First-principles data

With DFT (r2SCAN), we obtain for PaKGeO5 [#15] a Ge–O nearest-neighbor distance of 1.76 angstrom, a Pa–O nearest-neighbor distance of 2.11 angstrom and a K–O nearest-neighbor distance of 2.59 angstrom.
Calculations on Ga5Zn2Ag5 [#12] with DFT (r2SCAN) yield a ΔH_f of 0.1 eV atom⁻¹.
Calculations on Ni4Ti2ZrAs4 [#6] with DFT (r2SCAN) yield a Drude plasma energy ħΩ_p of 0.94 eV, a Fermi velocity v_F (rms) of 1.67 ×10⁵ m/s, an interconnect figure of merit ρλ of 104 ×10⁻¹⁶ Ω m², an ω_p,min of 0.72 eV, a max. plasma freq. of 1.12 eV and an electrical resistivity times electron mean free path (ρ·λ) for transport along the best axis of 78.2 ×10⁻¹⁶ Ω m².
Calculations on rhombohedral tetraaluminium tricarbide with GAM yield a calculated widest band gap in the vicinity of the Fermi level of 1.230 eV and a calculated E_LUMO − E_HOMO of 1.230 eV. As measured, Al4C3 (R-3m) has a band gap of 2.3 eV (single crystal, optical absorption).